DFT results

EuCO3 (P63mc)
functional: r²SCAN+rVV10
cell volume per atom: 13 A^3/atom

monoclinic RuO2F (C2/c)
functional: r²SCAN
cell volume per atom: 12 A^3/atom

tetragonal Cs2TaTlPo4 (I-42m)
functional: r²SCAN+rVV10
cell volume per atom: 44 A^3/atom

tetragonal MgHgS2 (P-4m2)
functional: r²SCAN
cell volume per atom: 24 A^3/atom

orthorhombic ZrNbC (Pnma)
functional: GGA-PBEsol
cell volume per atom: 15 A^3/atom

tetragonal W2Si3 (I4/mmm)
functional: r²SCAN
cell volume per atom: 14 A^3/atom

K2NiF5 (Immm)
functional: r²SCAN+U
cell volume per atom: 18 A^3/atom

C15 TaV2 (Fd-3m), +3% biaxial strain in the (001) plane
functional: PET-OMAD-S (machine-learned potential)
cell volume per atom: 15 A^3/atom
experiment: unstrained TaV2 (Fd-3m): volume 15.29 Å³/atom (diffraction)